Calculated properties

Compound & Symmetry & Case & Theory & Result & expt. \\
\hline
Cd6TeS5 & P1, No. 1 & - & DFT-LDA & electronic DOS in a window of about ±0.4 eV centered on the Fermi energy 0.052 states/eV per atom & - \\
CsRbLi2TiSe4 & P2 & - & DFT (PBEsol) & harmonic average of the effective mass of holes over crystal directions 0.910 m0; G_VRH 10.83 GPa; aggregate Young's modulus Y (VRH) 26.97 GPa; isotropic Poisson ratio (VRH) 0.245; longitudinal wave speed cL in a polycrystal 2.887 km s⁻¹ & - \\
zirconium nickel silicide (ZrNiSi) & P2_1/m, No. 11 & - & DFT (r2SCAN) & closest Ni–Si contact distance 2.35 Å; closest Zr–Si contact distance 2.65 Å & - \\
cesium cadmium manganese chloride (CsCdMnCl5) & C2/c, No. 15 & - & r2SCAN+U+rVV10 & conduction-band density-of-states effective mass 0.60 m0; effective density of states for electrons at T = 300 K 1.2e+19 per cm³; energy of the next same-spin conduction band above the lowest conduction band 0.45 eV; valence-band hole effective mass 3.3 m0; m*_DOS,h 3.9 m0; effective valence band density of states (300 K) 1.9e+20 per cm³ & - \\
Ba2SiS4 (barium orthothiosilicate) & P2_1/m, No. 11 & at T = 300 K & r2SCAN+rVV10 & frequency at 50% cumulative lattice thermal conductivity 34 cm-1; frequency at 90% cumulative lattice thermal conductivity 109 cm-1 & - \\
monoclinic copper germanium sulphide & - & (100) in-plane biaxial strain of -3% & DFT (PBEsol) & calculated E_gap 0.28 eV & unstrained Cu2GeS3 (Cc): band gap 1.59 eV (exciton photoluminescence) \\
Cu2CsICl2 & P2_1/m, No. 11 & - & r2SCAN+rVV10 and r2SCAN & electron Fröhlich parameter αe 2.04; electron polaron binding energy 37 meV; polaron-renormalized electron effective mass 0.60 m0; Fröhlich polaron coupling constant for holes 5.52; mean LO phonon frequency ωLO 17 meV & - \\
Tb2MnGa6 & Fm-3m & - & DFT (r2SCAN) & heat of formation -0.60 eV/atom & - \\
PdCdH2F8 & C2/m, No. 12 & - & r2SCAN+rVV10 & E above hull 48 meV per atom; atomisation energy per atom 3.23 eV/atom; ρ 4.25 g/cc & - \\
copper palladium scandium oxide (CuPdScO4) & Imma, No. 74 & - & DFT (r2SCAN) & r2SCAN gap without SOC 0.25 eV & - \\
cubic gallium monoarsenide & - & Si_Ga-Si_Ga pair & hybrid DFT (HSE06) & binding energy of the complex for Si_Ga^{•} + Si_Ga^{•} -> (Si_Ga-Si_Ga)^{••} (energy released on pairing) -0.31 eV & - \\
hafnium ruthenium iridium silicide (HfRuIrSi2) & I-4m2, No. 119 & - & DFT (PBEsol) & minimum optical phonon frequency ω_min at the Γ point (imaginary modes negative) 73.72 cm-1 & - \\